La2Mn3RhP4 [P-4m2], V substituting for Mn (site 3 of 3), 1 in 9
functional: WC
density of electronic states g(E) within roughly 0.4 eV on either side of the Fermi level: 0.837 states/eV per atom

AlTaSe3S [C2/m]
functional: HSE06+D3(BJ)
density of electronic states g(E) within roughly 0.4 eV on either side of the Fermi level: 0.092 states/eV per atom

ZrIr2Ga [No. 139]
functional: OFR2
density of electronic states g(E) within roughly 0.4 eV on either side of the Fermi level: 0.261 states/eV per atom

Pb5Si4C3 [No. 6]
functional: TM
density of electronic states g(E) within roughly 0.4 eV on either side of the Fermi level: 0.283 states/eV per atom

cobalt (Co) [No. 213], -1.5% (110) biaxial strain
functional: DFT (r2SCAN)
density of electronic states g(E) within roughly 0.4 eV on either side of the Fermi level: 0.896 states/eV per atom
DOS spin polarization near EF: -71.37 %
maximum local spin moment: 1.952 μB
energy relative to the unstrained structure: 5.448 meV per atom
average in-plane stress (tensile positive): -5.448 GPa
experiment: unstrained Co (P63/mmc): ordered moment 1.71 μB (powder, for Co)

Ti2CrN [No. 164]
functional: hybrid DFT (HSE06)
density of electronic states g(E) within roughly 0.4 eV on either side of the Fermi level: 0.455 states/eV per atom
maximum local spin moment: 3.598 μB

Y2Co3Ge [P63/mmc], neutral Y vacancy, 36-atom cell
functional: r2SCAN+rVV10
density of electronic states g(E) within roughly 0.4 eV on either side of the Fermi level: 0.607 states/eV per atom
DOS spin polarization near EF: -33.10 %
total spin moment ms of the cell: 20.41 μB
maximum local spin moment: 1.613 μB

LaPd2O4 [No. 88], neutral oxygen interstitial, 28-atom supercell
functional: HISS
density of electronic states g(E) within roughly 0.4 eV on either side of the Fermi level: 0.136 states/eV per atom

WHfTe3S [No. 8]
functional: rev-vdW-DF2
density of electronic states g(E) within roughly 0.4 eV on either side of the Fermi level: 0.593 states/eV per atom

Ca6ZnAl [No. 12]
functional: DFT (LDA)
density of electronic states g(E) within roughly 0.4 eV on either side of the Fermi level: 0.907 states/eV per atom

Ba7Y3O2 [No. 65]
functional: SCAN+rVV10
density of electronic states g(E) within roughly 0.4 eV on either side of the Fermi level: 1.429 states/eV per atom

Sc2CoPt3Si4 [No. 115], gallium at the silicon position (site 3 of 3), 1 out of 16
functional: DFT (r2SCAN)
density of electronic states g(E) within roughly 0.4 eV on either side of the Fermi level: 0.447 states/eV per atom

KHf2PbO6 [C2/c]
functional: DFT (PBEsol)
density of electronic states g(E) within roughly 0.4 eV on either side of the Fermi level: 0.213 states/eV per atom

hcp Pd [P63/mmc]
functional: DFT (PBEsol)
density of electronic states g(E) within roughly 0.4 eV on either side of the Fermi level: 1.904 states/eV per atom

Ta7Mo [P-1], V substituting for Ta (next to 4 Mo and 4 Ta), 1 in 28
functional: DFT (r2SCAN)
density of electronic states g(E) within roughly 0.4 eV on either side of the Fermi level: 1.171 states/eV per atom

Ca2LaAlN [P4/mmm]
functional: DFT (PBEsol)
density of electronic states g(E) within roughly 0.4 eV on either side of the Fermi level: 0.801 states/eV per atom

titanium sesquioxide (Ti2O3) [No. 71]
functional: hybrid DFT (HSE06)
remark: doubtful: it relaxed to a cell whose proportions differ from the given one's by over 8%
density of electronic states g(E) within roughly 0.4 eV on either side of the Fermi level: 0.065 states/eV per atom

HfSnTe4 [No. 164]
functional: r2SCAN+D3(BJ)
density of electronic states g(E) within roughly 0.4 eV on either side of the Fermi level: 0.271 states/eV per atom

TiWC [No. 109]
functional: DFT (PBEsol)
density of electronic states g(E) within roughly 0.4 eV on either side of the Fermi level: 0.422 states/eV per atom
polycrystalline shear modulus in the Voigt-Reuss-Hill approximation: 118.2 GPa
isotropic Young's modulus in the Voigt–Reuss–Hill (VRH) scheme: 304.7 GPa
c11: 399.0 GPa
c12: 160.7 GPa
c13: 190.0 GPa

MgPtGa3 [No. 107], lithium at the magnesium position, dopant: Li, 20%
functional: r2SCAN+SOC
density of electronic states g(E) within roughly 0.4 eV on either side of the Fermi level: 0.350 states/eV per atom

Ba2ZnAl2 [No. 12], mercury at the zinc position, 1 out of 7
functional: hybrid DFT (HSE06)
density of electronic states g(E) within roughly 0.4 eV on either side of the Fermi level: 0.629 states/eV per atom

Pt3Sn2 [Cmcm], neutral Pt vacancy (9-fold site), 30-atom cell
functional: DFT (r2SCAN)
density of electronic states g(E) within roughly 0.4 eV on either side of the Fermi level: 0.364 states/eV per atom

Ca3Cu4Si2 [No. 12], neutral calcium vacancy (13-fold site), 27-atom supercell
functional: DFT (PBEsol)
density of electronic states g(E) within roughly 0.4 eV on either side of the Fermi level: 0.471 states/eV per atom

ScPdAuAg [No. 119], neutral palladium vacancy, 32-atom supercell
functional: DFT (r2SCAN)
density of electronic states g(E) within roughly 0.4 eV on either side of the Fermi level: 0.431 states/eV per atom

HfTiAl2 [Cmmm]
functional: DFT (r2SCAN)
density of electronic states g(E) within roughly 0.4 eV on either side of the Fermi level: 0.743 states/eV per atom

Mo3VSe4Te4 [No. 156], neutral tellurium vacancy (site 3 of 4), 36-atom supercell
functional: rVV10
remark: doubtful: the moment doesn't fit the electron count, so bands are partly filled on this k-mesh
density of electronic states g(E) within roughly 0.4 eV on either side of the Fermi level: 0.298 states/eV per atom
DOS spin polarization near EF: -13.71 %
total spin moment ms of the cell: 2.637 μB
maximum local spin moment: 0.859 μB

ScTiCu4Al2 [No. 123]
functional: rMS-RPBEl
density of electronic states g(E) within roughly 0.4 eV on either side of the Fermi level: 0.309 states/eV per atom

Cd3Cu2ZnO6 [C2]
functional: vdW-DF2
density of electronic states g(E) within roughly 0.4 eV on either side of the Fermi level: 0.494 states/eV per atom
DOS spin polarization near EF: -30.76 %
maximum local spin moment: 0.486 μB

LaYMn2Al6 [No. 225]
functional: DFT (r2SCAN)
density of electronic states g(E) within roughly 0.4 eV on either side of the Fermi level: 0.339 states/eV per atom
polycrystalline shear modulus in the Voigt-Reuss-Hill approximation: 54.72 GPa
isotropic Young's modulus in the Voigt–Reuss–Hill (VRH) scheme: 137.3 GPa
formation energy referenced to the Pm-3m phases of LaMnAl3 and YMnAl3: 3.372 meV per atom
Voigt-Reuss-Hill Poisson ratio ν_VRH: 0.254
polycrystalline P-wave velocity: 6.165 km/s

BaZnAlSi2 [No. 119], neutral barium vacancy, 25-atom supercell
functional: AM05
density of electronic states g(E) within roughly 0.4 eV on either side of the Fermi level: 0.319 states/eV per atom

Sc8Ta [I4/mmm], neutral H interstitial, 27-atom cell
functional: SCAN+rVV10
density of electronic states g(E) within roughly 0.4 eV on either side of the Fermi level: 1.374 states/eV per atom

Y2CuO4 [No. 64], zirconium at the yttrium position, 1 out of 8
functional: rev-vdW-DF2
density of electronic states g(E) within roughly 0.4 eV on either side of the Fermi level: 0.124 states/eV per atom